According to r2SCAN, orthorhombic Sc2Pt2Ge3 [#63] has a plasma frequency of 2.27 eV, a rms Fermi velocity of 3.24 ×10⁵ m/s, a resistivity times mean free path of 34.5 ×10⁻¹⁶ Ω m², a lowest plasma frequency of 1.67 eV, a highest plasma frequency of 2.83 eV and a resistivity times mean free path along best axis of 23.6 ×10⁻¹⁶ Ω m².
At the r2SCAN level, orthorhombic AuGeTe [#29] shows a plasma frequency of 3.86 eV, a rms Fermi velocity of 5.34 ×10⁵ m/s, a resistivity times mean free path of 19.3 ×10⁻¹⁶ Ω m², a lowest plasma frequency of 3.59 eV, a highest plasma frequency of 4.03 eV and a resistivity times mean free path along best axis of 18.1 ×10⁻¹⁶ Ω m².
At the r2SCAN level, tetragonal Sc2MgCu [#123] shows a plasma frequency of 3.87 eV, a rms Fermi velocity of 4.41 ×10⁵ m/s, a resistivity times mean free path of 15.0 ×10⁻¹⁶ Ω m², a lowest plasma frequency of 3.84 eV, a highest plasma frequency of 3.93 eV and a resistivity times mean free path along best axis of 14.3 ×10⁻¹⁶ Ω m².
At the r2SCAN level, La2Rh4AuAs3 [P-4m2] shows a plasma frequency of 3.25 eV, a rms Fermi velocity of 4.61 ×10⁵ m/s, a resistivity times mean free path of 22.7 ×10⁻¹⁶ Ω m², a lowest plasma frequency of 2.74 eV, a highest plasma frequency of 3.48 eV and a resistivity times mean free path along best axis of 19.0 ×10⁻¹⁶ Ω m².
At the r2SCAN level, tetragonal BaMg4Sn8 [#139] shows a plasma frequency of 5.19 eV, a rms Fermi velocity of 7.43 ×10⁵ m/s, a resistivity times mean free path of 15.0 ×10⁻¹⁶ Ω m², a lowest plasma frequency of 5.10 eV, a highest plasma frequency of 5.23 eV and a resistivity times mean free path along best axis of 14.5 ×10⁻¹⁶ Ω m².
According to r2SCAN, monoclinic Co2Rh3Pt4 [#12] has a plasma frequency of 4.64 eV, a rms Fermi velocity of 3.68 ×10⁵ m/s, a resistivity times mean free path of 9.98 ×10⁻¹⁶ Ω m², a lowest plasma frequency of 4.20 eV, a highest plasma frequency of 5.11 eV and a resistivity times mean free path along best axis of 8.71 ×10⁻¹⁶ Ω m².
At the r2SCAN+rVV10 level, Bi2CuTiS5 [Cmc21] shows a plasma frequency of 1.70 eV, a rms Fermi velocity of 2.67 ×10⁵ m/s, a resistivity times mean free path of 50.1 ×10⁻¹⁶ Ω m², a lowest plasma frequency of 1.08 eV, a highest plasma frequency of 2.25 eV and a resistivity times mean free path along best axis of 27.6 ×10⁻¹⁶ Ω m².
At the r2SCAN level, Ti6MnAl2 [P-62m] shows a plasma frequency of 1.24 eV, a rms Fermi velocity of 1.08 ×10⁵ m/s, a resistivity times mean free path of 37.5 ×10⁻¹⁶ Ω m², a lowest plasma frequency of 1.14 eV, a highest plasma frequency of 1.42 eV and a resistivity times mean free path along best axis of 30.0 ×10⁻¹⁶ Ω m².
At the r2SCAN level, orthorhombic Ca4Pd5As5 [#63] shows a plasma frequency of 2.91 eV, a rms Fermi velocity of 4.34 ×10⁵ m/s, a resistivity times mean free path of 27.3 ×10⁻¹⁶ Ω m², a lowest plasma frequency of 2.22 eV, a highest plasma frequency of 3.79 eV and a resistivity times mean free path along best axis of 16.5 ×10⁻¹⁶ Ω m².
According to r2SCAN, hexagonal MnAl2Si [#194] has a plasma frequency of 3.08 eV, a rms Fermi velocity of 4.04 ×10⁵ m/s, a resistivity times mean free path of 21.7 ×10⁻¹⁶ Ω m², a lowest plasma frequency of 1.91 eV, a highest plasma frequency of 3.52 eV and a resistivity times mean free path along best axis of 17.0 ×10⁻¹⁶ Ω m².
According to r2SCAN, MnCoNiAl [F-43m] has a plasma frequency of 5.53 eV, a rms Fermi velocity of 8.38 ×10⁵ m/s, a resistivity times mean free path of 13.5 ×10⁻¹⁶ Ω m² and a spin polarisation of current of 100 %.
According to r2SCAN, rhombohedral MgZrAs2 [#166] has a plasma frequency of 2.63 eV, a rms Fermi velocity of 5.80 ×10⁵ m/s, a resistivity times mean free path of 42.2 ×10⁻¹⁶ Ω m², a lowest plasma frequency of 2.35 eV, a highest plasma frequency of 2.75 eV and a resistivity times mean free path along best axis of 39.0 ×10⁻¹⁶ Ω m².
According to r2SCAN, monoclinic MnPd4Zn [#12] has a plasma frequency of 5.22 eV, a rms Fermi velocity of 6.94 ×10⁵ m/s, a resistivity times mean free path of 13.0 ×10⁻¹⁶ Ω m², a lowest plasma frequency of 5.05 eV, a highest plasma frequency of 5.52 eV and a resistivity times mean free path along best axis of 11.6 ×10⁻¹⁶ Ω m².
At the r2SCAN level, EuNi2P2 [I4/mmm] shows a plasma frequency of 3.47 eV, a rms Fermi velocity of 3.33 ×10⁵ m/s, a resistivity times mean free path of 14.2 ×10⁻¹⁶ Ω m², a lowest plasma frequency of 3.11 eV, a highest plasma frequency of 3.64 eV and a resistivity times mean free path along best axis of 13.3 ×10⁻¹⁶ Ω m². When it is measured, the plasma energy is 3.9 eV (single crystal, infrared reflectivity).
At the r2SCAN level, Nb15Mo [Cmmm] shows a plasma frequency of 6.97 eV, a rms Fermi velocity of 5.05 ×10⁵ m/s, a resistivity times mean free path of 5.55 ×10⁻¹⁶ Ω m², a lowest plasma frequency of 6.40 eV, a highest plasma frequency of 7.90 eV and a resistivity times mean free path along best axis of 4.34 ×10⁻¹⁶ Ω m².
At the r2SCAN level, rhombohedral Na4Np3VS8 [#166] shows a plasma frequency of 1.06 eV, a rms Fermi velocity of 2.38 ×10⁵ m/s, a resistivity times mean free path of 106 ×10⁻¹⁶ Ω m², a lowest plasma frequency of 0.09 eV, a highest plasma frequency of 1.30 eV and a resistivity times mean free path along best axis of 70.8 ×10⁻¹⁶ Ω m².
According to r2SCAN, ZrPdCuGa [F-43m] has a plasma frequency of 3.90 eV, a rms Fermi velocity of 5.19 ×10⁵ m/s and a resistivity times mean free path of 17.3 ×10⁻¹⁶ Ω m².
According to r2SCAN+rVV10, orthorhombic La2SbSe5 [#55] has a plasma frequency of 2.00 eV, a rms Fermi velocity of 3.80 ×10⁵ m/s, a resistivity times mean free path of 54.1 ×10⁻¹⁶ Ω m², a lowest plasma frequency of 1.14 eV, a highest plasma frequency of 2.68 eV and a resistivity times mean free path along best axis of 28.1 ×10⁻¹⁶ Ω m².
According to r2SCAN, rhombohedral Ba4YPd3O12 [#166] has a plasma frequency of 0.65 eV, a rms Fermi velocity of 0.79 ×10⁵ m/s, a resistivity times mean free path of 103 ×10⁻¹⁶ Ω m², a lowest plasma frequency of 0.57 eV, a highest plasma frequency of 0.79 eV and a resistivity times mean free path along best axis of 77.6 ×10⁻¹⁶ Ω m².
At the r2SCAN level, tetragonal HfNb2Ge2 [#127] shows a plasma frequency of 2.59 eV, a rms Fermi velocity of 4.35 ×10⁵ m/s, a resistivity times mean free path of 33.5 ×10⁻¹⁶ Ω m², a lowest plasma frequency of 2.40 eV, a highest plasma frequency of 2.93 eV and a resistivity times mean free path along best axis of 26.1 ×10⁻¹⁶ Ω m².
At the r2SCAN+U level, cubic NaWO3 [#221] shows a plasma frequency of 3.58 eV, a rms Fermi velocity of 5.67 ×10⁵ m/s and a resistivity times mean free path of 23.5 ×10⁻¹⁶ Ω m².
At the r2SCAN level, Ba5Rh3 [P63/mcm] shows a plasma frequency of 2.05 eV, a rms Fermi velocity of 3.02 ×10⁵ m/s, a resistivity times mean free path of 37.0 ×10⁻¹⁶ Ω m², a lowest plasma frequency of 1.84 eV, a highest plasma frequency of 2.43 eV and a resistivity times mean free path along best axis of 27.1 ×10⁻¹⁶ Ω m².
According to r2SCAN, monoclinic PdCu3Zn [#12] has a plasma frequency of 7.35 eV, a rms Fermi velocity of 9.30 ×10⁵ m/s, a resistivity times mean free path of 8.64 ×10⁻¹⁶ Ω m², a lowest plasma frequency of 6.71 eV, a highest plasma frequency of 7.66 eV and a resistivity times mean free path along best axis of 8.05 ×10⁻¹⁶ Ω m².
According to r2SCAN, Sc2NbRu3 [Cmmm] has a plasma frequency of 5.04 eV, a rms Fermi velocity of 7.31 ×10⁵ m/s, a resistivity times mean free path of 14.9 ×10⁻¹⁶ Ω m², a lowest plasma frequency of 4.71 eV, a highest plasma frequency of 5.24 eV and a resistivity times mean free path along best axis of 13.7 ×10⁻¹⁶ Ω m².